When AgCo3Mo2 (space group P-6m2, No. 187) is calculated with r²SCAN, the calculated band gap is 0.00 eV.

We ran revTPSS on Bi2Hf (space group P4/nmm, No. 129) and found that its calculated band gap is 0.00 eV.

When NaSe2Tl (space group R3m, No. 160) (lattice parameters set to NaInSe2 values) is calculated with r²SCAN0, the calculated band gap is 1.70 eV.

When Cu2MgPd3 (space group P-3m1, No. 164) is calculated with PBEsol, the calculated band gap is 0.00 eV.

We ran r²SCAN on NiV3Zr2 (space group P6_3/mmc, No. 194) and found that its calculated band gap is 0.00 eV.

When Ba3Co10O17 (space group R-3m) is calculated with r²SCAN, the calculated band gap is 0.00 eV.

When C12H8AgN5O3 (space group C2, No. 5) is calculated with HISS, the calculated band gap is 3.82 eV.

When Au5S4Sb (space group P-1, No. 2) is calculated with r²SCAN+rVV10, the calculated band gap is 1.14 eV.

We ran r²SCAN on AuSr4 (space group I4/m, No. 87) and found that its calculated band gap is 0.00 eV.

When EuGe2K4Se6 (space group C2, No. 5) is calculated with HSE06, the calculated band gap is 2.09 eV.

We ran r²SCAN+rVV10 on C11H21NO7 (space group P21) and found that its calculated band gap is 4.11 eV.

In the lab, unstrained BaZrO3 (perovskite, Pm-3m) shows a band gap of 5.0 eV (powder, optical spectroscopy). We ran HSE06 on cubic BaZrO3 (space group Pm-3m) (+2% uniaxial strain along [001], other dimensions held) and found that its calculated band gap is 4.56 eV.

We ran r²SCAN on C4Nb3Ti (space group Pm-3m, No. 221) and found that its calculated band gap is 0.00 eV.

We ran HSE06 on triclinic NbO3Rb and found that its calculated band gap is 5.07 eV.

We ran HSE06 on a random substitutional alloy of Gd0.5Ho0.5TaO4 (space group P2/c, No. 13) (remark: 4f levels left out) and found that its calculated band gap is 5.68 eV.

When BeTe4Zn3 (space group P-43m, No. 215) is calculated with HSE06, the calculated band gap is 2.78 eV.

We ran DD-r²SCANH on Al4Be6C11N4Si8 (space group P3m1, No. 156) and found that its calculated band gap is 2.09 eV.

We ran HSE06 on Rb5Te3 (space group I4/m, No. 87) and found that its calculated band gap is 1.05 eV.

We ran r²SCAN+SOC on GaHf2Nb2 (space group I4/mmm, No. 139) and found that its calculated band gap is 0.00 eV.

When Br4Cl3Nb3S (space group P3m1, No. 156) is calculated with r²SCAN+rVV10, the calculated band gap is 0.95 eV.

We ran r²SCAN+rVV10 on LiS2Sn (space group R-3m, No. 166) and found that its calculated band gap is 0.00 eV.

We ran HSE06 on Pb5S2Se2Te (space group C2/m) and found that its calculated band gap is 0.73 eV.

In experiments on unstrained O2Te (α, P41212), the optical gap is 3.75 eV. When α-O2Te (-1.2% strain applied along the [100] axis) is calculated with HSE06, the calculated band gap is 4.16 eV.

We ran r²SCAN on Al3As2GaSb2 (space group P3m1, No. 156) (shear strain of +1.12% between the [0001] and [11-20] directions) (remark: doubtful: the gap is so narrow that the bands may be crossed or inverted) and found that its calculated band gap is 0.10 eV.